Simulation summary

Q: What does r2SCAN+U give for Ba3Fe2TeO9 (space group P63mc)?
A: The rms displacement at 298 K (O, c) is 0.092 Å and the rms displacement at 298 K (O, perpendicular to c) is 0.090 Å.

Task: estimate the DFT-r2SCAN result for AlWO4 (space group Immm).
Answer: volume 9.9 Å³ per atom
In experiments on AlWO4 (C2/m), the volume is 9.78 Å³/atom (diffraction).

Task: estimate the r2SCAN+U result for Mn3FeCr2(PO4)6 (space group #1).
Answer: bulk over shear modulus 2.90, longitudinal sound speed 7.91 km/s, transverse sound speed 3.84 km/s, mean sound speed 4.32 km/s, Debye temperature 566 K and minimum lattice thermal conductivity 1.7 W/(m K)

Task: estimate the r2SCAN+rVV10 result for InTi4Se8 (space group R-3m).
Answer: energy of formation -1.21 eV per atom

Q: What does DFT-r2SCAN give for Cu3Ag (space group P4/nmm)?
A: The mean Bader basin volume (Cu) is 11.8 Å³ and the mean Bader basin volume (Ag) is 16.3 Å³.

Q: What does Boltzmann equation in the hybrid HSE06 give for Hf2AgN (space group #63)?
A: The share of the lattice thermal conductivity that is tunnelling between modes at 300 K by the Boltzmann equation in HSE06 is 0.97 % and the mean width of the phonons, as a share of their frequency, at 300 K by the Boltzmann equation in HSE06 is 0.88 %.

Task: estimate the r2SCAN+U result for MgVO2 (space group #141).
Answer: volume 9.7 Å³ per atom

Q: What does DFT-r2SCAN give for Sc2AgIn5 (space group Pbam)?
A: The field gradient Vzz (Sc) is 0.09 ×10²¹ V/m², the field gradient's asymmetry (Sc) is 0.81, the quadrupole coupling size (Sc) is 0.482 MHz, the highest NQR line (Sc) is 0.096 MHz, the field gradient Vzz (Ag) is 3.05 ×10²¹ V/m² and the field gradient's asymmetry (Ag) is 0.33.